Simulation summary

[r2SCAN+rVV10] Se2TeZr (Pnma, no. 62): calculated E_gap = 0.26 eV
[LDA] CN4Nb5 (P-6m2, no. 187): calculated E_gap = 0.00 eV
[r²SCAN] Re2Al (I4/mmm): calculated E_gap = 0.00 eV
[HISS] scheelite-type O4ScV (I4_1/a, no. 88), (001) facet, 5.3 Å film: calculated E_gap = 5.47 eV; vs lab value: bulk O4ScV (I41/amd): optical gap = 3.49 eV (77 K, lowest band of the luminescence excitation spectrum)
[r²SCAN] MoN6Sc5 (P-1, no. 2): calculated E_gap = 0.00 eV
[r²SCAN] AlGeNi (P4/nmm, no. 129): calculated E_gap = 0.00 eV
[DD-RSH-CAM with spin-orbit coupling] Zn3BeS4 (I-42m): calculated E_gap = 4.65 eV
[LC-ωPBE] HgIn2Se4 (I-4), on the r2SCAN+rVV10 structure: calculated E_gap = 5.78 eV; vs lab value: band gap = 1.45 eV